Computed values

Compound	Space group	Method	Result	observed
Rb2Ag2ZrSe4	C222	PET-MAD-S 1.6 (machine-learned potential)	Hill shear modulus 10.95 GPa; isotropic Young's modulus in the Voigt–Reuss–Hill (VRH) scheme 28.23 GPa; νH 0.288; polycrystalline longitudinal sound velocity 2.762 km/s; speed of sound (shear waves, polycrystal) 1.506 km/s; elastic-constant Debye temperature TD 160.4 K	-
Hg₂Zn₅Se₂Te₅	R3m	PET-OMat-S (machine-learned potential)	Hill shear modulus 17.98 GPa; isotropic Young's modulus in the Voigt–Reuss–Hill (VRH) scheme 47.05 GPa; second-order elastic constant C11 67.89 GPa; second-order elastic constant C12 27.92 GPa; second-order elastic constant C13 24.75 GPa; second-order elastic constant C33 78.32 GPa	-
Ni (nickel)	-	EAM (force field)	Hill shear modulus 85.31 GPa; isotropic Young's modulus in the Voigt–Reuss–Hill (VRH) scheme 221.1 GPa; second-order elastic constant C11 244.2 GPa; second-order elastic constant C12 148.8 GPa; second-order elastic constant C44 125.9 GPa; νH 0.296	shear modulus 77 GPa, Young's modulus 214 GPa (cold drawn), C11 250 GPa (298 K), C12 150 GPa (10 MHz pulse-echo), C44 122 GPa (fcc, single crystal), Poisson's ratio 0.31 (polycrystal, 295 K)
Y2Sb	P4/nmm	SevenNet-l3i5 (machine-learned potential)	Hill shear modulus 21.21 GPa; isotropic Young's modulus in the Voigt–Reuss–Hill (VRH) scheme 57.45 GPa; second-order elastic constant C11 83.92 GPa; second-order elastic constant C12 58.09 GPa; second-order elastic constant C13 47.33 GPa; second-order elastic constant C33 122.6 GPa	-
Mo2Ru3Ag3	Amm2	MACE-MPA-0 (machine-learned potential)	Hill shear modulus 47.39 GPa; isotropic Young's modulus in the Voigt–Reuss–Hill (VRH) scheme 128.9 GPa; νH 0.359; polycrystalline longitudinal sound velocity 4.465 km/s; speed of sound (shear waves, polycrystal) 2.091 km/s; elastic-constant Debye temperature TD 280.0 K	-
Ta₅Mn₄Co	P4/mmm	PET-OMat-S (machine-learned potential)	Hill shear modulus 93.02 GPa; isotropic Young's modulus in the Voigt–Reuss–Hill (VRH) scheme 245.0 GPa; second-order elastic constant C11 386.3 GPa; second-order elastic constant C12 133.3 GPa; second-order elastic constant C13 153.5 GPa; second-order elastic constant C33 355.8 GPa	-
MgScCuSn	F4̄3m	PET-OMAD-S (machine-learned potential)	Hill shear modulus 22.64 GPa; isotropic Young's modulus in the Voigt–Reuss–Hill (VRH) scheme 61.40 GPa; second-order elastic constant C11 83.06 GPa; second-order elastic constant C12 64.90 GPa; second-order elastic constant C44 41.01 GPa; νH 0.356	-
ordered Cd₀.₄Zn₀.₆Se₀.₂S₀.₂Te₀.₆	Cm	Stillinger-Weber (force field)	Hill shear modulus 25.56 GPa; isotropic Young's modulus in the Voigt–Reuss–Hill (VRH) scheme 66.90 GPa; highest Gamma-point phonon wavenumber of the calculated cell 408.6 cm-1; ΔE_mix vs. R3m Cd₂Zn₃S₂Te₃ and R3m Cd₂Zn₃Se₂Te₃ -0.034 meV atom⁻¹; νH 0.308; polycrystalline longitudinal sound velocity 4.078 km/s	-
AuCu₃Sn₄	C2/m	PET-MAD-S 1.6 (machine-learned potential)	Hill shear modulus 27.84 GPa; isotropic Young's modulus in the Voigt–Reuss–Hill (VRH) scheme 75.20 GPa; νH 0.351; polycrystalline longitudinal sound velocity 3.655 km/s; speed of sound (shear waves, polycrystal) 1.753 km/s; elastic-constant Debye temperature TD 217.1 K	-
MgLiP	P4/nmm	DFT (r2SCAN)	Hill shear modulus 50.02 GPa; isotropic Young's modulus in the Voigt–Reuss–Hill (VRH) scheme 118.0 GPa; second-order elastic constant C11 156.0 GPa; second-order elastic constant C12 5.09 GPa; second-order elastic constant C13 27.34 GPa	-
half-Heusler TiIrAs	-	PET-OMAD-S+D3(BJ) (machine-learned potential)	Hill shear modulus 50.05 GPa; isotropic Young's modulus in the Voigt–Reuss–Hill (VRH) scheme 139.4 GPa; second-order elastic constant C11 257.2 GPa; second-order elastic constant C12 195.3 GPa; second-order elastic constant C44 69.09 GPa; νH 0.392	-
Nb₄CoIr₃	Pm	MACE-MPA-0 (machine-learned potential)	Hill shear modulus 64.74 GPa; isotropic Young's modulus in the Voigt–Reuss–Hill (VRH) scheme 177.3 GPa; highest Gamma-point phonon wavenumber of the calculated cell 204.3 cm-1; νH 0.370; polycrystalline longitudinal sound velocity 4.871 km/s; speed of sound (shear waves, polycrystal) 2.215 km/s	-